First-principles data

Calculations on hcp cadmium (at 1.5 GPa) with PET-OMAD-S (machine-learned potential) (remark: without LO-TO splitting) yield a highest phonon wavenumber at q = 0 (without LO–TO splitting) of 115 cm-1. Calculations on Sn2Se3Te (P3m1) with HSE06+D3(BJ) (remark: without LO-TO splitting) yield a highest phonon wavenumber at q = 0 (without LO–TO splitting) of 255 cm-1. Experimentally, RbBr (Fm-3m) has a highest zone-centre phonon of 88 cm⁻¹ (film, far-infrared transmission). With revTPSS, we obtain for rock-salt RbBr (Fm-3m) (remark: without LO-TO splitting) a highest phonon wavenumber at q = 0 (without LO–TO splitting) of 77 cm-1. With HSE06+D3(BJ), we obtain for C2H7N3O2 (P-1) (at 4 GPa) (remark: without LO-TO splitting) a highest phonon wavenumber at q = 0 (without LO–TO splitting) of 3349 cm-1. Calculations on Mn2NbTe6 (C2/m) with rVV10 (remark: without LO-TO splitting) yield a highest phonon wavenumber at q = 0 (without LO–TO splitting) of 243 cm-1. As measured, CrSi2 (P6422) has a highest zone-centre phonon of 456 cm⁻¹ (single crystal, 295 K, circularly polarised Raman). With DFT-r2SCAN, we obtain for hexagonal chromium disilicide (remark: without LO-TO splitting) a highest phonon wavenumber at q = 0 (without LO–TO splitting) of 492 cm-1. Calculations on InVHf2 (P4/mmm) with MACE-MPA-0 (machine-learned potential) (remark: without LO-TO splitting) yield a highest phonon wavenumber at q = 0 (without LO–TO splitting) of 172 cm-1. With DFT-r2SCAN, we obtain for AgBaSeF (P4/nmm) (remark: without LO-TO splitting) a highest phonon wavenumber at q = 0 (without LO–TO splitting) of 268 cm-1. Calculations on strontium hafnate (SrHfO3) (Cmcm) (+3% biaxial strain in the (010) plane, other dimensions held) with DFT-r2SCAN (remark: without LO-TO splitting) yield a highest phonon wavenumber at q = 0 (without LO–TO splitting) of 774 cm-1. With DFT-HSE06, we obtain for ZrWO4 (Pc) (remark: without LO-TO splitting) a highest phonon wavenumber at q = 0 (without LO–TO splitting) of 717 cm-1. Calculations on C8H7BrO2 (P-1) (at 8 GPa) with PET-OMat-S+D3(BJ) (machine-learned potential) (remark: without LO-TO splitting) yield a highest phonon wavenumber at q = 0 (without LO–TO splitting) of 3212 cm-1. Calculations on MoBi14O24 (P1) with DFT-r2SCAN (remark: without LO-TO splitting) yield a highest phonon wavenumber at q = 0 (without LO–TO splitting) of 899 cm-1. As measured, unstrained SrO (Fm-3m) has a highest zone-centre phonon of 224.2 cm⁻¹ (TO mode). With DFT-r2SCAN, we obtain for rock-salt strontium oxide (Fm-3m) (+1.2% biaxial strain in the (110) plane) (remark: without LO-TO splitting) a highest phonon wavenumber at q = 0 (without LO–TO splitting) of 215 cm-1. With DFT-PBEsol, we obtain for In2Pt2Ba (I4/mmm) (at 3 GPa) (remark: without LO-TO splitting) a highest phonon wavenumber at q = 0 (without LO–TO splitting) of 166 cm-1. With rVV10, we obtain for V2WTaS8 (Pmm2) (+2.4% biaxial strain in the (010) plane) (remark: without LO-TO splitting) a highest phonon wavenumber at q = 0 (without LO–TO splitting) of 382 cm-1. With DFT-PBEsol, we obtain for Al6RuRh5 (Cmmm) (remark: without LO-TO splitting) a highest phonon wavenumber at q = 0 (without LO–TO splitting) of 421 cm-1. With DFT-PBEsol, we obtain for AlAuGeSe4 (I-4) (remark: without LO-TO splitting) a highest phonon wavenumber at q = 0 (without LO–TO splitting) of 350 cm-1. With PET-OMat-S+D3(BJ) (machine-learned potential), we obtain for CdLiSb (P6_3mc) (remark: without LO-TO splitting) a highest phonon wavenumber at q = 0 (without LO–TO splitting) of 209 cm-1. Calculations on Au5Pd (Cmmm) (on the lattice of NiAu5) with EAM (force field) (remark: without LO-TO splitting) yield a highest phonon wavenumber at q = 0 (without LO–TO splitting) of 153 cm-1. Calculations on In2Sc2S (R-3m) (-1.5% uniaxial strain along [11-20]) with DFT-r2SCAN (remark: without LO-TO splitting) yield a highest phonon wavenumber at q = 0 (without LO–TO splitting) of 363 cm-1. Calculations on Ir3Ba2O9 (I23) with DFT-r2SCAN (remark: without LO-TO splitting) yield a highest phonon wavenumber at q = 0 (without LO–TO splitting) of 665 cm-1. Calculations on SnLa2PbO6 (R3) with DFT-HSE06 (remark: without LO-TO splitting) yield a highest phonon wavenumber at q = 0 (without LO–TO splitting) of 589 cm-1. With DFT-r2SCAN, we obtain for NdBO3 (P-1) (remark: without LO-TO splitting) a highest phonon wavenumber at q = 0 (without LO–TO splitting) of 1335 cm-1. Calculations on Ga2Sb2Te5Se (Cm) with PET-OMat-S+D3(BJ) (machine-learned potential) (remark: without LO-TO splitting) yield a highest phonon wavenumber at q = 0 (without LO–TO splitting) of 242 cm-1.